Calculated properties

compound, symmetry, case, theory, remark, WF [eV], observed
GeRuSi, "P4/nmm, tetragonal", "(001) slab, film thickness 5.4 Å", r²SCAN+SOC, -, 5.0, -
InLa2N, "Cmcm, orthorhombic", (151) slab, r2SCAN, -, 2.6, -
CrPTi, "P-62m, hexagonal", "(10-10) slab, Ti termination above P", r2SCAN, -, 4.1, -
AuLa2Rh, "Amm2, orthorhombic", "(100) slab, half a plane of LaRh termination above LaAu", r2SCAN, -, 2.6, -
IrSc3, "Cmcm, orthorhombic", (041) slab, r²SCAN+rVV10, -, 3.4, -
Ir2Pt, "P-3m1, trigonal", "(0001) slab, film thickness 6.7 Å", r2SCAN, -, 5.5, -
Ga3Pd5, "Pbam, orthorhombic", "(010) slab, Pd termination above Ga", r2SCAN, -, 4.5, -
D03 AlCu3, -, (211) slab, r2SCAN, -, 4.6, -
FeNi6Pt2, "C2/m, monoclinic", "(100) slab, film thickness 7.7 Å", HSE06, -, 4.3, -
GaPd8Pt2, "C2/m, monoclinic", (111) slab, r2SCAN, -, 5.0, -
NbSiSb, P4/nmm, (001) surface, r2SCAN, -, 4.9, -
NO3Ti4, "Pm-3m, cubic", "(210) slab, half a plane of Ti2O2 termination above Ti2ON", r2SCAN, -, 3.1, -
As2Rh, "P21/c, monoclinic", "(001) slab, film thickness 11.2 Å", HSE06, doubtful, 4.9, -
Ga2LiRh4Sc, "R-3m, rhombohedral", (01-15) slab, r2SCAN, -, 4.0, -
Mo2NbW3, "Imma, orthorhombic", "(110) slab, film thickness 4.0 Å", r²SCAN+SOC, -, 4.2, -
NbS3SeW, "P21/m, monoclinic", "2D slab, 1-layer slab", LDA, doubtful, 6.1, -
Ge3Sb3Y10, "P-62m, hexagonal", "(0001) slab, Y3Sb3 termination above 2 Y", r2SCAN, -, 3.5, -
Ca2Ga2SrZn2, "R-3m, rhombohedral", "(11-20) slab, film thickness 11.2 Å", PBEsol, -, 3.4, -
MoB, I41/amd, "(100) surface, 6.2 Å film", r2SCAN, -, 4.3, -
Al2AsBi, "I-42d, tetragonal", "(110) slab, film thickness 6.4 Å", rev-vdW-DF2, -, 4.9, -
LaScSb, I4/mmm, "(103) surface, ending in Sb over La", r²SCAN+rVV10, -, 3.7, -
Dy2Ir2Li, "Immm, orthorhombic", (001) slab, r2SCAN, -, 2.6, -
PdSe2Sn, "R-3m, rhombohedral", "(11-20) slab, film thickness 5.9 Å", SCAN+rVV10, -, 4.7, -
perovskite IrO3Sr, "Pnma, orthorhombic", (100) slab, r2SCAN, -, 5.2, "IrO3Sr (orthorhombic perovskite, Pnma): work function = 5.3 eV (film, XPS secondary electron cut-off)"